DFT results

r²SCAN+U gives BaSr2CrO5 (I4/mcm, tetragonal) a heat capacity at constant volume (50 K) of 47.7 J/(mol K), a heat capacity at constant volume (100 K) of 109.8 J/(mol K), a heat capacity at constant volume (200 K) of 164.7 J/(mol K), a heat capacity at constant volume (298 K) of 188.1 J/(mol K), a heat capacity at constant volume (600 K) of 213.3 J/(mol K) and a heat capacity at constant volume (1000 K) of 219.6 J/(mol K). r2SCAN predicts that wurtz-kesterite CZSiS (Cu2ZnSiS4) has a heat capacity at constant volume (50 K) of 45.6 J/(mol K), a heat capacity at constant volume (100 K) of 96.8 J/(mol K), a heat capacity at constant volume (200 K) of 152.8 J/(mol K), a heat capacity at constant volume (298 K) of 174.4 J/(mol K), a heat capacity at constant volume (600 K) of 192.8 J/(mol K) and a heat capacity at constant volume (1000 K) of 196.8 J/(mol K). r2SCAN predicts that BaMoO3(SeO3) (P21/c) has a heat capacity at constant volume (50 K) of 44.1 J/(mol K), a heat capacity at constant volume (100 K) of 88.2 J/(mol K), a heat capacity at constant volume (200 K) of 141.3 J/(mol K), a heat capacity at constant volume (298 K) of 170.1 J/(mol K), a heat capacity at constant volume (600 K) of 206.1 J/(mol K) and a heat capacity at constant volume (1000 K) of 216.9 J/(mol K). r²SCAN+rVV10 gives Ge2Te3 (P-31m, trigonal) a heat capacity at constant volume (50 K) of 63.5 J/(mol K), a heat capacity at constant volume (100 K) of 98.0 J/(mol K), a heat capacity at constant volume (200 K) of 116.5 J/(mol K), a heat capacity at constant volume (298 K) of 120.5 J/(mol K), a heat capacity at constant volume (600 K) of 123.5 J/(mol K) and a heat capacity at constant volume (1000 K) of 124.5 J/(mol K). r2SCAN predicts that magnesium monosulfide (MgS) (P63mc, hexagonal) has a heat capacity at constant volume (50 K) of 8.2 J/(mol K), a heat capacity at constant volume (100 K) of 21.2 J/(mol K), a heat capacity at constant volume (200 K) of 37.6 J/(mol K), a heat capacity at constant volume (298 K) of 43.6 J/(mol K), a heat capacity at constant volume (600 K) of 48.2 J/(mol K) and a heat capacity at constant volume (1000 K) of 49.2 J/(mol K). Experiment gives MgS (Fm-3m) a heat capacity of 45.6 J/(mol K) (298.15 K, evaluated compilation). r²SCAN+rVV10 predicts that HgVO3 (P-1, triclinic) has a heat capacity at constant volume (50 K) of 28.0 J/(mol K), a heat capacity at constant volume (100 K) of 51.0 J/(mol K), a heat capacity at constant volume (200 K) of 79.5 J/(mol K), a heat capacity at constant volume (298 K) of 95.5 J/(mol K), a heat capacity at constant volume (600 K) of 114.5 J/(mol K) and a heat capacity at constant volume (1000 K) of 120.5 J/(mol K). r²SCAN+U predicts that AgFe3(SO4)2(OH)6 (R-3m) has a heat capacity at constant volume (50 K) of 70 J/(mol K), a heat capacity at constant volume (100 K) of 164 J/(mol K), a heat capacity at constant volume (200 K) of 299 J/(mol K), a heat capacity at constant volume (298 K) of 390 J/(mol K), a heat capacity at constant volume (600 K) of 517 J/(mol K) and a heat capacity at constant volume (1000 K) of 572 J/(mol K). r2SCAN gives MnAu2 (I4/mmm) a heat capacity at constant volume (50 K) of 36.0 J/(mol K), a heat capacity at constant volume (100 K) of 58.8 J/(mol K), a heat capacity at constant volume (200 K) of 69.9 J/(mol K), a heat capacity at constant volume (298 K) of 72.6 J/(mol K), a heat capacity at constant volume (600 K) of 74.4 J/(mol K) and a heat capacity at constant volume (1000 K) of 74.7 J/(mol K). r2SCAN gives Sr5Ge2N6 (C2/c, monoclinic) a heat capacity at constant volume (50 K) of 66 J/(mol K), a heat capacity at constant volume (100 K) of 143 J/(mol K), a heat capacity at constant volume (200 K) of 228 J/(mol K), a heat capacity at constant volume (298 K) of 268 J/(mol K), a heat capacity at constant volume (600 K) of 307 J/(mol K) and a heat capacity at constant volume (1000 K) of 317 J/(mol K). r2SCAN predicts that GaZrSbO6 (P42nm) has a heat capacity at constant volume (50 K) of 18.0 J/(mol K), a heat capacity at constant volume (100 K) of 61.2 J/(mol K), a heat capacity at constant volume (200 K) of 128.7 J/(mol K), a heat capacity at constant volume (298 K) of 166.5 J/(mol K), a heat capacity at constant volume (600 K) of 206.1 J/(mol K) and a heat capacity at constant volume (1000 K) of 217.8 J/(mol K). r2SCAN predicts that double perovskite La2MgRhO6 has a heat capacity at constant volume (50 K) of 33 J/(mol K), a heat capacity at constant volume (100 K) of 86 J/(mol K), a heat capacity at constant volume (200 K) of 162 J/(mol K), a heat capacity at constant volume (298 K) of 200 J/(mol K), a heat capacity at constant volume (600 K) of 235 J/(mol K) and a heat capacity at constant volume (1000 K) of 244 J/(mol K). r²SCAN+rVV10 predicts that ordered ZnTe0.5Se0.5 (R3m, rhombohedral) has a heat capacity at constant volume (50 K) of 18.6 J/(mol K), a heat capacity at constant volume (100 K) of 35.2 J/(mol K), a heat capacity at constant volume (200 K) of 45.2 J/(mol K), a heat capacity at constant volume (298 K) of 47.6 J/(mol K), a heat capacity at constant volume (600 K) of 49.4 J/(mol K) and a heat capacity at constant volume (1000 K) of 49.6 J/(mol K).